Reported measurements

[lab-measured] Ti3Co3O (Fd-3m, Z = 16, diffraction): volume of the conventional unit cell = 1390 Å³
[lab-measured] Y2RuMg2 (I4/mmm, Z = 2, Guinier powder X-ray diffraction): volume of the conventional unit cell = 238.9 Å³
[lab-measured] ErMnO3 (hexagonal, P63cm, 30 atoms per cell): volume of the conventional unit cell = 369.5 Å³
[lab-measured] YPd3 (AuCu3 I type (L1_2), Pm-3m, 4 atoms per cell): volume of the conventional unit cell = 67.62 Å³
[lab-measured] La2Ni3 (Cmce, 20 atoms per cell, diffraction): volume of the conventional unit cell = 393.5 Å³
[lab-measured] AgSbO3 (Fd-3m, Z = 16, diffraction): volume of the conventional unit cell = 1071 Å³
[lab-measured] Y6FeSb2 (P-62m, Z = 1, diffraction): volume of the conventional unit cell = 241.7 Å³
[lab-measured] MgSc2S4 (spinel, Fd-3m, 56 atoms per cell): volume of the conventional unit cell = 1201 Å³